First-principles data

We ran r2SCAN on Y4GaSnN in Cmcm and found that its states at the Fermi level per eV per atom of its element (Y 4d) is 0.14, its states at the Fermi level per eV per atom of its element (Ga 4s) is 0.005, its states at the Fermi level per eV per atom of its element (Ga 4p) is 0.079, its states at the Fermi level per eV per atom of its element (Sn 5s) is 0.003, its states at the Fermi level per eV per atom of its element (Sn 5p) is 0.027 and its states at the Fermi level per eV per atom of its element (N 2p) is 0.009. We ran HSE06 on GeHfO4 in C222_1 and found that its volume is 25 Å³ per atom. Measurements on GeHfO4 (I41/a) find a volume of 10.34 Å³/atom (diffraction). When a Cl-on-Te substitution neighboring a Cl-on-Te substitution in ZnTe (zinc telluride) is calculated with HSE06 (remark: the host may rearrange around Cl_Te–Cl_Te(-2); the host may rearrange around Cl_Te(-1)), the binding energy (positive if they attract) (Cl_Te(-1) + Cl_Te(-1) → Cl_Te–Cl_Te(-2)) is 0.14 eV. When WMo2TaO8 in P2/m is calculated with PBEsol, the density of states within about 0.4 eV of the Fermi level is 0.420 states/eV per atom.